Simulation summary

When intermetallic Li₄EuIn (F4̄3m) is calculated with r2SCAN, the maximum magnetic moment on an individual atom is 6.98 μ_B, the magnetisation μ0M is 0.00 T, the magnitude of the spin polarization at the Fermi level is 0.00 % and the lowest energy among non-FM spin configurations, referenced to FM is -49 meV per magnetic atom. When hole transport in silver tantalum sulfide (AgTaS₃) (Cmcm) is calculated with r2SCAN+SOC (remark: The undoped crystal's own electrons and holes change the coefficient by 10 μV/K or more up to 10¹⁹ per cm³ at 300 K, up to 10²⁰ at 600 K and up to 10²⁰ at 900 K, and the second set's often at heavier doping and lower temperature too. Those values hang on the gap, and on giving electrons and holes the same relaxation time. r2SCAN usually makes a gap too narrow. HSE06 gives these bands a gap of 0.41 eV), the Seebeck coefficient S at T = 600 K and doping concentration 1e+18 cm⁻³ is 32 uV/K, the Seebeck coefficient S at T = 600 K and doping concentration 1e+19 cm⁻³ is 64 uV/K, the Seebeck coefficient S at T = 600 K and doping concentration 1e+20 cm⁻³ is 126 uV/K and the Seebeck coefficient S at T = 600 K and doping concentration 1e+21 cm⁻³ is 49 uV/K. When intermetallic ScHfIrZn (F4̄3m) is calculated with r2SCAN, the unscreened plasma frequency is 3.06 eV, the rms band velocity at the Fermi level is 4.04 ×10⁵ m/s and the electrical resistivity times electron MFP is 23.3 ×10⁻¹⁶ Ω m². We ran M06-SX on LuZrSbO₆ (P312) (with the lattice vectors of LaZrSbO₆) and found that its calculated energy gap is 4.88 eV. We ran PBEsol+SOC on intermetallic Rh₂CoBi (I4/mmm) (spin-parallel state) and found that its near-Fermi-level density of states (DOS, window half-width ≈ 0.4 eV) is 0.865 states/eV per atom, its largest local spin magnetic moment μ_spin is 1.635 μ_B and its largest single-atom μ_orb (magnitude) is 0.098 μ_B. We ran rev-vdW-DF2 on an atomically thin sheet of AsP₅ (Cm) (thickness of 3 layers) and found that its cleavage energy is 0.49 J/m2. When intermetallic TaCr₇ (I4/mmm) is calculated with r2SCAN+rVV10, the calculated energy gap is 0.00 eV. We ran r2SCAN on Li2SrTiS4 (I-42m) and found that its cell volume per atom is 21.6 Å^3/atom. When SrBPO₅ (P3₁21) is calculated with r2SCAN, the mean Sr on-site force constant is 102 N/m, the mean B on-site force constant is 498 N/m, the mean P on-site force constant is 1047 N/m and the mean O on-site force constant is 380 N/m. We ran r2SCAN+rVV10 on Mn₂TeS₆ (C2/m) and found that its G is 19.9 GPa, its elastic modulus (E) is 50.2 GPa, its Poisson ratio (ν) is 0.26, its mass density is 3.84 g/cm³, its inverse volume compressibility is 27.5 GPa and its universal elastic anisotropy (AU) is 7.2. When barium iron zirconium oxide (Ba₂FeZrO₆) (Fm3̄m) is calculated with r2SCAN+U, the cell volume per atom is 13.6 Å^3/atom. When a-ZrO₂-HfO₂-Nb₂O₅-Al₂O₃ (32.1 mol% HfO₂, 14.2 mol% Nb₂O₅ and 9.3 mol% Al₂O₃, balance ZrO₂) is calculated with r2SCAN+rVV10 (remark: a learned potential made the glass), the ρ is 6.09 g/cm³. When Pt₃SSe₂Te₃ (P3m1) is calculated with PET-OMat-S (machine-learned potential) (remark: doubtful: it includes the strain energy of another functional's geometry), the formation enthalpy is -0.35 eV/atom. When praseodymium nickel iodide (Pr₂Ni₂I) (Cmcm) is calculated with r2SCAN+rVV10, the DOS at the Fermi level is 0.63 per eV per atom. We ran r2SCAN+rVV10 on CsAgNpS3 (Cmcm) and found that its electron m* (∥ a) is 2.9 m0, its me*[001] is 3.5 m0 and its electron effective mass along b is 38 m0. When zirconium antimonide (ZrSb) (P6₃/mmc) is calculated with r2SCAN+rVV10, the Vzz at the Zr nucleus is -10.3 ×10²¹ V/m², the EFG asymmetry parameter η at the Zr site is 0.00, the absolute value of eQV_zz/h at the zirconium nucleus is 43.8 MHz, the frequency of the uppermost Zr NQR line is 13.1 MHz, the Vzz at the Sb nucleus is 2.84 ×10²¹ V/m² and the EFG asymmetry parameter η at the Sb site is 0.00. We ran r2SCAN on strontium vanadium oxide (SrV₂O₆) (C2/c) and found that its clamped-ion dielectric permittivity ε(∞) is 3.12, its ε0 − ε∞ is 4.00, its refractive index is 1.77, its birefringence δ is 0.200, its sub-bandgap reflectance is 0.077 and its optical polarizability is 15.7 Å³ per formula unit. We ran HSE06 on rubidium lanthanum sulfide (RbLaS₄) (P4/nbm) and found that its magnetization M is 0.00 μB/atom. We ran r2SCAN+rVV10 on a-Ti₀.₆₂Ge₀.₂₇Zr₀.₁₁O₂ (remark: a learned potential made the glass) and found that its harmonic specific heat at 500 K is 0.715 J g⁻¹ K⁻¹ and its harmonic specific heat at 600 K is 0.743 J g⁻¹ K⁻¹. We ran HSE06 on MgZrIrAl (F-43m) and found that its average electron effective mass is 1.14 m0. We ran r2SCAN on PdAg2Au4 (Cmmm) and found that its interband contribution to ε2 at 0.5 eV is 37, its interband contribution to ε2 at 0.75 eV is 22, its interband contribution to ε2 at 1 eV is 15, its interband contribution to ε2 at 1.25 eV is 14, its interband contribution to ε2 at 1.5 eV is 11 and its interband contribution to ε2 at 2 eV is 9.4. We ran r2SCAN on Q-phase NaNbO₃ and found that its calculated energy gap is 2.89 eV. Experiment gives it an optical gap of 3.52 eV (at an unstated temperature, from a diffuse-reflectance Tauc plot, on a powder). We ran r2SCAN on SrCu2GaAl (Imm2) and found that its absolute value of eQV_zz/h at the gallium nucleus is 15.2 MHz, its frequency of the uppermost Ga NQR line is 7.60 MHz, its Vzz at the Al nucleus is -0.58 ×10²¹ V/m², its EFG asymmetry parameter η at the Al site is 0.31, its absolute value of eQV_zz/h at the aluminum nucleus is 2.06 MHz and its frequency of the uppermost Al NQR line is 0.606 MHz. When C₃₆H₁₂F₄N₄ (P1̄) is calculated with r2SCAN+rVV10, the dNN(C–H) is 1.08 Å, the dNN(C–N) is 1.16 Å, the dNN(C–F) is 1.33 Å and the distance between nearest carbon atoms is 1.36 Å. We ran r2SCAN+rVV10 with HSE06 band edges on substitutional F on the Se site in Cd₂TeSe (I4̄2d) (in the growth regime where the defect forms most readily) and found that its ΔEf(q = +1) with the Fermi energy at the VBM is 0.17 eV and its ΔEf(q = -1) with the Fermi energy at the VBM is 2.73 eV. We ran evGW@r2SCAN on calcium lanthanum niobium oxide (Ca₂LaNbO₆) (C2/m) (with the lattice vectors of Sr₂LaNbO₆) and found that its calculated energy gap is 5.25 eV. When intermetallic Fe₄Co₃Al (P4/mbm) is calculated with r2SCAN, the G is 105 GPa and the elastic modulus (E) is 265 GPa. We ran r2SCAN on barium lanthanum palladium oxide (BaLa₂PdO₅) (P4/mbm) and found that its mean Ba on-site force constant is 66 N/m, its mean La on-site force constant is 197 N/m, its mean Pd on-site force constant is 373 N/m and its mean O on-site force constant is 141 N/m. When Pb₂Cd₂SSe₃ (Cm) (at a pressure of 4.5 GPa) is calculated with BEEF-vdW, the orientationally averaged effective hole mass (harmonic average) is 0.462 m0. We ran r2SCAN+U shifted to the HSE06 gap on Sr(VO)₂(AsO₄)₂ (P2₁2₁2₁) and found that its photon energy at which the direct absorption coefficient reaches 1 μm⁻¹ is 2.97 eV, its calculated absorption onset relative to the band gap is 0.03 eV, its photon energy at which the direct absorption coefficient reaches 10 μm⁻¹ is 3.47 eV, its coefficient of direct absorption for 589 nm light is 0.00 per μm and its ideal PCE at 0.5 μm absorber thickness (direct transitions only) is 4.0 %. When a KTa₀.₅Nb₀.₅O₃/YLuO₃ heterostructure, strained to NdScO₃ (001) is calculated with a dielectric-dependent hybrid+SOC, the valence-band offset (first layer minus the second layer) is -0.282 eV, the calculated Eg(first layer) is 3.246 eV and the calculated Eg(second layer) is 6.363 eV. We ran r2SCAN on intermetallic Ba₄SrCa₃ (Pmn2₁) and found that its DOS at the Fermi level is 0.40 per eV per atom.